r2SCAN+rVV10 run on MoHfS [#129] finished: calculated Eg = 0.0 eV
HSE06 run on IrSr2H5 [#107] finished: calculated Eg = 1.2 eV
PBE run on NbBaLiS4 [#82] finished: calculated Eg = 1.8 eV
PBE run on MgBe7 [P-6m2] finished: calculated Eg = 0.0 eV
r2SCAN run on Al12Os [#204] finished: calculated Eg = 0.0 eV
r2SCAN run on KTe [#194] finished: calculated Eg = 0.0 eV
HSE06 run on IrSCl3 [#8] finished: calculated Eg = 3.3 eV
PBE run on stishovite (SiO2) [#136], +2% uniaxial deformation along [100], cell otherwise fixed finished: calculated Eg = 5.2 eV [lab value: unstrained SiO2 (P42/mnm): optical gap = 8.75 eV (single crystal, 290 K, optical absorption threshold)]
HSE06 run on ordered LaOBr0.25Cl0.75 [#99] finished: calculated Eg = 5.5 eV
HSE06 run on KGeTaS5 [P1] finished: calculated Eg = 2.1 eV
LDA (VWN) run on YRbS2 [#166], (0001) in-plane biaxial strain of +1.6% finished: calculated Eg = 2.2 eV [lab value: YRbS2 (R-3m): optical gap = 4.04 eV (at room temperature, from photoluminescence excitation spectra, on an Eu-doped single crystal)]
r2SCAN+rVV10 run on IrOsAc2I [#187] finished: calculated Eg = 0.0 eV
r2SCAN run on MoH2 [#225] finished: calculated Eg = 0.0 eV
HSE06 with spin-orbit coupling run on AuCsO2 [#63] finished: calculated Eg = 3.4 eV
HSE06@PBE run on SrHCl [#129] finished: calculated Eg = 5.0 eV
PBEsol run on rutile SnO2, (001) in-plane biaxial strain of +1.5% finished: calculated Eg = 0.8 eV [lab value: unstrained SnO2 (rutile, P42/mnm): band gap = 3.5 eV]